crystal  space group  case  functional  remark  magnetic moment per atom [μ_B/atom]  expt.
K3MgBiCN2  P3m1, No. 156  -  r2SCAN+rVV10  -  0.00  -
V2OS3  P-6m2, No. 187  -  r2SCAN+rVV10  the magnetic order is undecided  0.17  -
VCr2  Cmcm, No. 63  -  DFT (r2SCAN)  -  0.00  -
ZnAlON  Pmc21  -  DFT (r2SCAN)  -  0.00  -
Ta2NbCo9  R-3m, No. 166  -  DFT (r2SCAN)  -  0.47  -
RbBa2Sr2BiCu2O8  P-1, No. 2  -  DFT (r2SCAN)  -  0.00  -
(100)-oriented Ti6IrCo surface  I4/mmm, No. 139  6.4 Å slab  DFT (r2SCAN)  doubtful  0.32  -
hexagonal FeGe  P6/mmm  -1.2% uniaxial strain along [1-100]  DFT (r2SCAN)  -  1.09  FeGe (P213): net moment 0.5 μB/atom (on a bulk sample)
Cs2MoF5  P4/mmm  -  r2SCAN+SOC  not the ground state  0.37  -
CaLa2N  R-3m, No. 166  -  r2SCAN+rVV10  -  0.00  -
inverse spinel nickel ferrite  Imma, No. 74  -  PBE+D3  D3 may have made this false  0.28  NiFe2O4 (inverse spinel, Fd-3m): saturation moment per atom 0.343 μB (0 K)
AgMn2S4  Fd-3m, No. 227  -  DFT (r2SCAN)  -  1.00  -
ordered Hg0.2Cd0.8Te  I-4m2, No. 119  -  r2SCAN+rVV10  -  0.00  -
Y5Ag2In4  Pbam, No. 55  -  DFT (r2SCAN)  -  0.02  -
Mn2Pd3Ag4Au2  C2/m, No. 12  spins antiparallel between neighbouring (001) planes  DFT-PBEsol  -  0.00  -
K2NiF4-type Sr2VO4  -  -1.5% equibiaxial strain in (100)  hybrid DFT (HSE06)  -  0.14  -
CoNi2  P2_1/m, No. 11  -  DFT (r2SCAN)  -  1.09  -
MnPt2Zn8  Immm  -  r2SCAN+rVV10  not the ground state  0.32  -
HoCoFeCl7  P-1, No. 2  -  r2SCAN+U+rVV10  4f moments left out  0.00  -
V12NiPt3  Pmmm, No. 47  -  DFT (r2SCAN)  -  0.00  -
Cu2ZnO4  I4_1/amd, No. 141  -  r2SCAN+U  -  0.00  -
Li2AgPuCl8  P-1, No. 2  -  r2SCAN+U  -  0.00  -
Mg2CdS3  Cc, No. 9  -  r2SCAN+rVV10  -  0.00  -
MnIrPd6  Fm-3m, No. 225  -  DFT (r2SCAN)  -  0.00  -
Ag3WBr2Cl6  C2/m, No. 12  -  r2SCAN+U+rVV10  -  0.08  -
K2TiO2(O2)  C2/c, No. 15  -  DFT (r2SCAN)  -  0.00  -
SrCu9Zn2  I4_1/amd, No. 141  -  DFT (r2SCAN)  -  0.00  -
Ga2GeV12S24  Imm2, No. 44  -  DFT (r2SCAN)  -  0.26  -
V5MnFe4  P4/mmm  +3% biaxial strain in the (001) plane  DFT (r2SCAN)  doubtful  0.34  -
SrMn3O4  Cmmm, No. 65  -  DFT-PBEsol  -  1.27  -
Ba3FeNb2O9  P-3m1  -  DFT (r2SCAN)  -  0.27  -
Pd2F5  C2/c, No. 15  -  DFT (r2SCAN)  -  0.00  -